r2SCAN+U gives NiMnAl2O6 (R3) a site magnetic moment (max.) of 2.58 μ_B and an energy by which FM order is favored over the best competing order of -43 meV per magnetic atom. MACE-MPA-0 (machine-learned potential) gives cristobalite-type BPO4 a volume per atom of 11.1 Å3/atom. In the lab, it shows a volume of 10.38 Å³/atom (diffraction). HSE06 predicts that PbO (I4/mmm) has a calculated VBM–CBM gap of 2.64 eV. As measured, PbO (α-PbO litharge, tetragonal, P4/nmm) has a band gap of 1.92 eV. HSE06 with spin-orbit coupling predicts that PbHg2SeS2 (C2) has a uniaxial spin fraction at the CB edge (HSE06) of 97 %, a CBM spin splitting (HSE06) of 102 meV, a HSE06 band gap including spin-orbit coupling of 1.57 eV, a VBM spin splitting (HSE06) of 52 meV, an αR (CBM, HSE06) of 0.88 eV Å and an overall proportion of CBM spin polarization along one axis from HSE06 of 77 %. RPBE predicts that CuAu-I GaAlAs2 has a calculated smallest valence-to-conduction band gap at the same k-point of 0.865 eV. r2SCAN+D4 predicts that ZnC2O4Cl2 (P-1) has a volume per atom of 18.6 Å3/atom. r2SCAN, for the best-conducting or the mean polarisation gives Ca2Au2Pb (P4/mbm) an Epl of the lowest plasmon mode (best-conducting or average polarization) of 10.61 eV. PBE+D3(BJ) gives a two-dimensional crystal of α-HfNBr (3-layer slab) a cleaving energy of 0.26 J/m^2. r2SCAN+rVV10 gives BaGe2F (P4/nmm) a net magnetization of 0.00 μB per atom. r2SCAN+rVV10 gives CsMo2As2 (I4/mmm) a mass density of 6.58 g/cm3, an energy above the convex hull of competing phases of 10 meV atom⁻¹, a cohesive energy Ec of 4.17 eV atom⁻¹ and a density of states at the Fermi energy of 0.14 per eV per atom. PBEsol predicts that HfSiSe (P4/nmm) has a ρph(300 K) along the most conductive axis of 13.75 uOhm cm, an electrical resistivity anisotropy ratio (max/min) of 3.31 and a 300 K nanowire resistivity for a square cross section 8 nm on a side of 53.8 uOhm cm. PBEsol gives anti-rutile Ti2N a ρλ along the c-axis of 7.452 10⁻¹⁶ Ω m². r2SCAN gives ScHfCo6B4 (P6/mmm) a mass density of 8.57 g/cm3, an energy above the convex hull of competing phases of 30 meV atom⁻¹, a cohesive energy Ec of 5.76 eV atom⁻¹ and a density of states at the Fermi energy of 0.42 per eV per atom. PET-OMAD-S (machine-learned potential) gives wurtzite InN (P6_3mc) (at 3 gigapascals) a bulk modulus B0 of 146 GPa. In the lab, InN (P63mc) at ambient pressure shows a bulk modulus of 125.5 GPa (powder, x-ray diffraction in a diamond-anvil cell). r2SCAN+rVV10 predicts that tetragonal MnCuAs has a site magnetic moment (max.) of 3.91 μ_B, a μ0M of 0.00 T, a magnitude of the spin polarization at the Fermi level of 0.0 % and an energy by which FM order is favored over the best competing order of -161 meV per magnetic atom. Experimentally, MnCuAs (tetragonal Cu2Sb type, P4/nmm) has an ordered moment of 3.6 μB (film, for Mn, 300 K, neutron diffraction). PBEsol gives WMoGe (I-4m2) a mass density of 11.72 g/cm3, an average nearest-neighbor distance ⟨dNN⟩ of 2.547 Å, a unit cell dimension a of 5.032 Å, a lattice parameter c of 7.886 Å and an average distance from the Ge site to its 6 nearest neighbors of 2.639 Å. r2SCAN predicts that RbLiS2O7 (P1) (without spin polarization) has a mass density of 2.64 g/cm3 and a cohesive energy Ec of 4.31 eV atom⁻¹. PBEsol predicts that LaZn (Pm-3m) (-1.5% biaxial strain in the (110) plane, other dimensions held) has an average nearest-neighbor distance ⟨dNN⟩ of 3.147 Å, a shortest Zn nearest-neighbour distance of 3.147 Å and a d_max from Zn to its first coordination shell of 3.179 Å. r2SCAN predicts that CuMo6S8 (P1) has a formation enthalpy of -0.74 eV atom⁻¹. r2SCAN predicts that Ta2Nb2BeB3 (Pmm2) has a formation enthalpy of -0.74 eV atom⁻¹. PBE gives AgAl (P-3m1) an avg. Fermi velocity vF of 9.006 10⁵ m/s. r2SCAN+rVV10 predicts that Ca2La2Cu4O9 (C2/m) has a bulk modulus B0 of 134 GPa. LDA gives As substituting for Sn (8-fold site) in shandite-type Ni3Sn2S2 (R-3m) (12.5% As) (remark: doubtful) a density of states within about 0.4 eV of the Fermi energy of 0.480 states/eV per atom. r2SCAN predicts that BaSm2PdO5 (P4/mbm) has a mass density of 7.92 g/cm3 and an energy above the convex hull of competing phases of -33 meV atom⁻¹.